DFT results

[MACE-MPA-0 (machine-learned potential)] EuPtGe3 in I4mm: cell volume per atom = 20.7 Å3/atom; vs experiment: volume 20.05 Å³/atom (293 K, diffraction)
[r2SCAN+rVV10 shifted to the HSE06 gap] CsRb2ZrCl8 in #10: n∞ = 2.12, ε_inf = 4.49, optical anisotropy Δn in the long-wavelength limit = 1.012, birefringence Δn at 589 nm = 0.389, photon energy hν at the 1 per micron onset of direct absorption = 1.82 eV, calculated optical absorption onset relative to Eg = 0.00 eV
[r2SCAN] La2Mg5Ag3 in #36: cell volume per atom = 24.1 Å3/atom
[r2SCAN+rVV10] NaCl(100) with a TaSi2(10-10) overlayer (remark: this method failed a lab check: work of separation): work of separation per unit area = 0.808 J/m^2
[r2SCAN] Ti3Sn in Pmmn: Weiss constant θ = -339 K
[r2SCAN] KNb8O14 in Pbam: closest Nb–O contact distance = 1.97 angstrom, closest K–O contact distance = 2.81 angstrom
[r2SCAN] CaRuGa5 in #123: reflectance at 450 nm = 59 %, reflectance at 550 nm = 59 %, reflectance at 633 nm = 61 %, reflectance at 650 nm = 61 %
[r2SCAN+rVV10] C13H8Br2O in #37: electron effective mass along the b axis = 4.6 m_0, electron effective mass me* along the a direction = 9.5 m_0, effective mass of electrons along the crystallographic c axis = 9.9 m_0
[r2SCAN] CdBeSe2 in #122: conduction-band Fröhlich electron–phonon coupling constant = 0.535, polaron binding energy for electrons = 17 meV, polaron-renormalized electron effective mass = 0.20 m_0, hole polaron coupling constant (Froehlich alpha) = 0.904, hole polaron binding energy = 30 meV
[PBEsol] VMo2W3 in #123: softest optical mode frequency at q = 0 (negative if unstable) = 93.97 cm-1
[r2SCAN] Na3Mg2Zr8Cd3N4 in #187: ΔEf = -0.82 eV per atom
[r2SCAN+rVV10] C8H5F in P21/c: Bader volume averaged over C sites = 12.1 Å³, Bader volume averaged over H sites = 6.4 Å³, Bader volume averaged over F sites = 16.1 Å³